When CrPt9Zn2 (P4/mmm) is calculated with r2SCAN meta-GGA, the stiffness matrix element C11 is 320 GPa, the stiffness matrix element C12 is 185 GPa, the stiffness matrix element C13 is 197 GPa, the stiffness matrix element C33 is 316 GPa, the stiffness matrix element C44 is 110 GPa and the stiffness matrix element C66 is 97.1 GPa.
When GaTe (C2/m) is calculated with r2SCAN+rVV10, the energy above the convex hull is 88 meV atom⁻¹, the atomisation energy per atom is 3.10 eV atom⁻¹, the mass per unit volume is 5.10 g/cm3 and the E_form (SOC) is -0.321 eV atom⁻¹. When GaTe (monoclinic, C2/m) is measured, the density is 5.44 g/cm³.
When the (10-10) surface of SrZnNiF6 (P-31c) (terminated by 4 F over ZnNi) is calculated with r2SCAN+U, the local magnetic moment of the topmost Ni atoms is 1.66 Bohr magnetons.
When SrHfO3 (Cmcm) (-1.5% biaxial strain in the (001) plane) is calculated with r2SCAN meta-GGA, the mean atomic volume is 13.2 Å³/atom.
We ran r2SCAN+rVV10 on HfSi2 (001) deposited on NbB2 (10-11) and found that its work of separation (WoS) is 2.56 J/m², its shortest interatomic distance across the interface is 2.01 Å and its contact potential difference V_CPD is 0.04 eV.
We ran HSE06 hybrid DFT on the (001) surface of Zr4NbC4 (I4/m) (7.0 Å film) and found that its WF is 3.61 eV.
We ran HSE06 with spin–orbit coupling on free holes in Cs2HgO2 (I4/mmm) and found that its highest power factor normalised by the relaxation time at room temperature is 25 ×10¹⁰ W/(m K² s), its highest power factor normalised by the relaxation time at 600 K is 51 ×10¹⁰ W/(m K² s) and its highest power factor normalised by the relaxation time at 900 K is 62 ×10¹⁰ W/(m K² s).
When LiTiIrSn (F-43m) is calculated with r2SCAN+rVV10, the mass per unit volume is 9.92 g/cm3, the ΔE vs. competing phases is -87 meV atom⁻¹ and the atomisation energy per atom is 5.16 eV atom⁻¹.
When pyrochlore Lu2Sn2O7 is calculated with r2SCAN meta-GGA, the mass per unit volume is 8.47 g/cm3, the ΔE vs. competing phases is -27 meV atom⁻¹ and the atomisation energy per atom is 5.94 eV atom⁻¹.
We ran DFT (PBEsol) on AgCu2PS4 (Pmn21) (-1.6% biaxial strain in the (001) plane) and found that its lowest optical phonon frequency at Γ (imaginary shown as negative) is 40.89 cm^-1, its average electronic part of the relative permittivity is 9.406 and its long-wavelength refractive index n_∞ averaged over polarisation directions is 3.067.
We ran r2SCAN meta-GGA on YbPtIn (P-62m) and found that its wavelength of the reflectance dip is 530 nm and its R_min at the reflectivity dip is 49 %.
We ran r2SCAN meta-GGA on CaNiSi3 (Cmmm) and found that its stiffness matrix element C44 is 71.8 GPa, its stiffness matrix element C55 is 59.3 GPa and its stiffness matrix element C66 is 83.4 GPa.
We ran r2SCAN+rVV10 on Sb2AsSe2 (C2/m) (at 600 K) and found that its median mean free path Λ of thermal energy carriers is 11 nm, its median group velocity v_g of the heat carriers is 1.7 km/s and its τ_median of heat-conducting phonons is 6.6 ps.
When As vacancy in LaAs2 (Cc) (site 4a at 0.2 0.38 0.1, in the growth that favours it most) is calculated with r2SCAN with HSE06 band edges (remark: further charges may be stable), the formation energy at the VBM for charge state +3 is 0.90 eV and the formation energy at the VBM for charge state +1 is 0.97 eV.
When Na2TaCl6 (P21/c) is calculated with r2SCAN+rVV10, the avg. Bader vol. (Na) is 9.4 Å³, the avg. Bader vol. (Ta) is 12.2 Å³ and the avg. Bader vol. (Cl) is 30.2 Å³.
When Li3V2(HPO4)2(PO4)2 (P1) is calculated with r2SCAN+U, the net magnetization is 0.11 μB per atom.
We ran DFT-LDA on HfNb2S6 (P-31m) and found that its lowest optical phonon frequency at Γ (imaginary shown as negative) is 102.1 cm^-1.
When CuAgS2C2O6F6 (R3) is calculated with RS-DDH, the computed electronic band gap is 6.11 eV.
We ran r2SCAN+rVV10 with HSE06 band edges on an orthorhombic SrZrO3 (001)/InGaP2 (100) [zincblende (110)] heterostructure and found that its ΔE_v (SrZrO3 relative to InGaP2) is -2.88 eV and its ΔE_c (SrZrO3 relative to InGaP2) is 0.638 eV.
When Sc4IrAu (P4/mmm) is calculated with r2SCAN meta-GGA (remark: doubtful), the lowest optical phonon frequency at Γ (imaginary shown as negative) is 50.82 cm^-1.
We ran r2SCAN meta-GGA on LaTa2O5N (P21) and found that its pressure derivative of the band gap is 12.9 meV/GPa, its computed band gap volume deformation potential is -2.27 eV, its computed a_V (lowest direct gap) is -1.89 eV and its bulk modulus −V(∂P/∂V) is 176 GPa.
We ran r2SCAN meta-GGA on AgCrTeF2 (P4/mmm) (at 300 K) and found that its median mean free path Λ of thermal energy carriers is 11 nm, its median group velocity v_g of the heat carriers is 3.5 km/s and its τ_median of heat-conducting phonons is 2.4 ps.
We ran Meep, on r2SCAN with the gap of HSE06 on CaBi4Nb2O11Te (Pmc21) (gap: HSE06, wavelength: 248, period: 100, width: 30, height: 150) and found that its extinction ratio of the wire-grid polariser at a wavelength of 248 nm is 48.5 dB and its 248 nm transmittance as a wire-grid polarizer is 39 %.
We ran r2SCAN with HSE06 band edges on a native magnesium interstitial (Mg(i)) in norsethite BaMg(CO3)2 (R-3c) (remark: further charges may be stable) and found that its ZPL (h⁺ capture at q = +1) is 3.68 eV and its reorganisation energy λ for hole capture by a centre of charge +1 is 2.99 eV.
We ran HSE06 hybrid DFT on Y6Bi17IrO36 (P1) and found that its computed smallest direct band-gap energy E_g,dir is 2.29 eV.
We ran DSH on cubic BAs (F-43m) (+2% uniaxial strain along [001], other dimensions held) and found that its computed minimum direct band gap is 4.038 eV. As measured, unstrained BAs (zinc blende, F-43m) has a smallest direct gap of 4.12 eV (300 K, spectroscopic ellipsometry).
When ordered Al1.5Ga0.5O3 (Pc) (-2% uniaxial strain along [010]) is calculated with PET-OMat-S (machine-learned potential), the elastic strain energy is 4.037 meV atom⁻¹ and the uniaxial stress (+ tensile, − compressive) is -7.416 GPa.
We ran r2SCAN meta-GGA on La3Ir2O (C2/c) and found that its mass per unit volume is 9.51 g/cm3.
We ran r2SCAN+U+rVV10 on CuMoTeO6 (P21212) and found that its net magnetization is 0.11 μB per atom.
We ran r2SCAN with HSE06 band edges on AlAs (001) with a PtAl2 overlayer (remark: this method failed its lab check) and found that its n-type Schottky barrier is 0.72 eV and its p-type Schottky barrier is 1.28 eV.
We ran r2SCAN+rVV10 on Pnnm PtGe2(110) on P2/c MgWO4(110) (remark: this method failed a lab check: work of separation) and found that its work of separation (WoS) is 0.582 J/m².
When I41/amd Mo2N(001) on Fm-3m BaO(100) is calculated with r2SCAN+rVV10, the shortest interatomic distance across the interface is 2.12 Å and the interfacial dipole shift is 2.69 eV.